DFT results

Fe20Mn3B6 [#225]
functional: DFT-r2SCAN
formation energy per atom: -0.12 eV per atom

CrW4Ta3 [#123]
functional: DFT-r2SCAN
formation energy per atom: -0.01 eV per atom

Ga3AgAsPSe2 [#3], P2-ordered
functional: OFR2
remark: doubtful: it includes the strain energy of another functional's geometry
formation energy per atom: -0.43 eV per atom

VMnO3 [#2], T/K = 600
functional: r2SCAN+U
median free path ℓ of the phonons that carry heat: 15 nm
median group velocity vg of the heat carriers: 3.7 km s⁻¹
median relaxation time of heat-carrying phonons: 3.3 ps

κ-AlF3
functional: DFT-r2SCAN
11 component of the elastic stiffness tensor in Voigt notation: 228 GPa
12 component of the elastic stiffness tensor in Voigt notation: 82.0 GPa
13 component of the elastic stiffness tensor in Voigt notation: 35.9 GPa
33 component of the elastic stiffness tensor in Voigt notation: 316 GPa
44 component of the elastic stiffness tensor in Voigt notation: 54.0 GPa
66 component of the elastic stiffness tensor in Voigt notation: 89.4 GPa

Co2Si [#225]
functional: DFT (LDA)
remark: without LO-TO splitting
highest Γ-point phonon frequency: 446 cm^-1

Zn8MgY3 [#160]
functional: DFT-r2SCAN
Re εr at 633 nm wavelength: -15
imaginary part of the dielectric function at 633 nm: 22

Al3Mo2 [#139], under 1.5 GPa
functional: DFT-r2SCAN
reflectivity at 589 nm: 55.19 %
refractive index at 589 nm: 3.475
optical constant k at λ = 589 nm: 3.315
refractive index at 193 nm: 2.135
optical constant k at λ = 193 nm: 2.903

Zr3Ba4O10 [#139], under 8 GPa
functional: DFT-HSE06
calculated lowest direct bandgap: 4.942 eV

CoLa2Se [#63]
functional: r2SCAN+rVV10
highest spin moment in any atom-centred sphere: 1.67 μ_B

RuNd3O7 [#38]
functional: DFT-r2SCAN
shear modulus μ: 62.3 GPa
tensile modulus: 159 GPa
Poisson ratio (ν): 0.27
ρ_calc: 6.97 g/cm^3
bulk modulus B: 97.3 GPa
universal anisotropy index A^U: 1.4

Ta3MnMg3N8 [#166]
functional: DFT-HSE06
calculated band gap: 0.00 eV

CsW3Cl9 [P-3], at 600 K
functional: r2SCAN+U+rVV10
median free path ℓ of the phonons that carry heat: 7.8 nm
median group velocity vg of the heat carriers: 1.4 km s⁻¹
median relaxation time of heat-carrying phonons: 5.5 ps

MnCaSi2O6 [#148], -1% strain applied along the [11-20] axis
functional: DFT-r2SCAN
remark: without LO-TO splitting
highest Γ-point phonon frequency: 1086 cm^-1

BaCa2PSb [P4mm]
functional: DFT-HSE06
formation energy per atom: -1.16 eV per atom

Au3Ba4Si20 [#223]
functional: DFT-r2SCAN
volume: 21.2 A^3/atom
experiment: volume = 20.96 Å³/atom (diffraction)